Task: estimate the GGA-PBEsol result for Al1 Rh1 Ru1 Ta1 (space group P4mm).
Answer: lowest optical-branch frequency at the BZ center (negative for an imaginary mode) 128.0 cm-1

Task: estimate the PBEsol+DMFT at 600 K with a fixed double counting, paramagnetic result for Ge1 Mn2 (space group I4/mmm) (double counting: fixed, kelvin: 600).
Answer: paramagnetic DMFT band gap 0.0 eV, maximum single-axis long-lived local moment of the paramagnetic phase from DMFT 3.3 μB and largest DMFT instantaneous on-site magnetic moment (z component) 3.48 μB

Task: estimate the r²SCAN+rVV10 result for Bi1 K1 Se2 (space group Fdd2).
Answer: heat of formation -0.9 eV/atom

Q: What does GGA-PBEsol give for Sr1 Zn2 (space group Imma)?
A: The calculated density is 5.37 g/cm3 and the DOS(EF) is 0.56 per eV per atom.

Q: What does LDA (VWN) give for rocksalt yttrium monosulphide (space group Fm-3m) ((001)-plane biaxial strain: +1.6%, cell clamped out of plane)?
A: The DOS within ~0.2 eV of EF is 0.453 states/eV per atom and the mean Fermi speed is 8.714 10⁵ m/s.

Q: What does rev-vdW-DF2 give for C1 Cl3 I1 (space group R3m)?
A: The calculated smallest direct gap is 2.16 eV.

Task: estimate the a learned potential, quasi-harmonic to first order, on a structure that the potential relaxed and DFT didn't result for Li3 Tl7 (space group P6_3mc).
Answer: average linear thermal expansion coefficient at 300 K (machine-learning potential) 32.4 ppm/°C, thermodynamic Grüneisen parameter at 300 K computed with a machine-learned interatomic potential 1.91, αV KT (300 K, ML potential) 3.21 MPa/K, axial thermal expansivity along a at T = 300 K using a machine-learned force field 31.7 ppm/°C, linear thermal expansion coefficient along the b axis at 300 K from a machine-learned potential 31.7 ppm/°C and linear thermal expansion coefficient αc at 300 K calculated with a machine learning interatomic potential 33.8 ppm/°C

Task: estimate the GGA-PBEsol result for LiI (space group P63/mmc) (remark: without LO-TO splitting).
Answer: top zone-centre optical mode 342 cm-1
In experiments on LiI (Fm-3m), the highest zone-centre phonon is 144 cm⁻¹ (film, far-infrared transmission).

Task: estimate the r²SCAN result for lead sulphide (PbS) (space group C2/m).
Answer: volume per atom 28 Å³ per atom
Experiment gives PbS (Fm-3m) a volume of 25.91 Å³/atom (150 K, diffraction).

Task: estimate the r²SCAN result for LaVCrB6 (space group Imm2).
Answer: heat of formation -0.6 eV/atom

Task: estimate the GGA-PBEsol result for Ge2 Si2 V1 W1 (space group P4/mmm).
Answer: heat of formation -0.3 eV/atom

Task: estimate the r²SCAN+rVV10 result for Ge1 P2 Se6 Sr1 (space group P2_1).
Answer: calculated density 4.45 g/cm3, energy relative to the most stable decomposition products 40 meV per atom and crystal binding energy relative to isolated atoms 3.57 eV/atom

Task: estimate the r²SCAN, from the elastic constants result for O8 Pt3 Zn2 (space group C2/m).
Answer: vL (polycrystal) 4.82 km/s, S-wave velocity VS of the polycrystalline aggregate 2.37 km/s and elastic Debye temperature 335 K

Task: estimate the r²SCAN+U result for In1 Li1 Mn2 O4 (space group Cmmm).
Answer: net spin moment 0.0 Bohr magnetons per atom

Q: What does rSCAN give for Zn2CdSe3 (space group Cmc21) (on the lattice of Zn2CdS3)?
A: The calculated minimum direct band gap is 2.082 eV.

Task: estimate the PBEsol+DMFT at 600 K result for O4 Ti1 V1 (space group I-4m2) (double counting: following, kelvin: 600).
Answer: share of the density of states projected onto magnetic ions at the poorer gap edge in dynamical mean-field theory (0 if there is no gap or a wide band sets it) 0.0 %

Q: What does PBE+D3 give for Br1 Cl1 K4 P2 Pb2 (space group Immm)?
A: The heat of formation is -0.7 eV/atom.

Q: What does EAM (force field) give for D022 tantalum trialuminide ((110) in-plane biaxial strain of -1.2%)?
A: The lowest optical-branch frequency at the BZ center (negative for an imaginary mode) is 115.2 cm-1.

Task: estimate the DFT-LDA result for Mo2 Pt1 W1 (space group P4/mmm).
Answer: calculated band gap 0.0 eV

Q: What does vdW-DF-cx give for NbSbS2 (space group P63/mmc)?
A: The heat of formation is -0.9 eV/atom.

Task: estimate the LDA result for ZnTe on +0.25%-strained GaInSb2 (cation first) (remark: positive if it keeps its carrier in the second material).
Answer: VBO 0.698 eV and ΔEc 0.550 eV

Task: estimate the DFT-LDA result for Cd2 Mg1 Te3 (space group P3m1).
Answer: heat of formation -0.5 eV/atom

Q: What does r²SCAN+rVV10 give for Mo2 O11 V2 (space group C2/m)?
A: The volume per atom is 13 Å³ per atom.

Task: estimate the GGA-PBE result for Al2 As3 Ga1 (space group P3m1).
Answer: volume per atom 24 Å³ per atom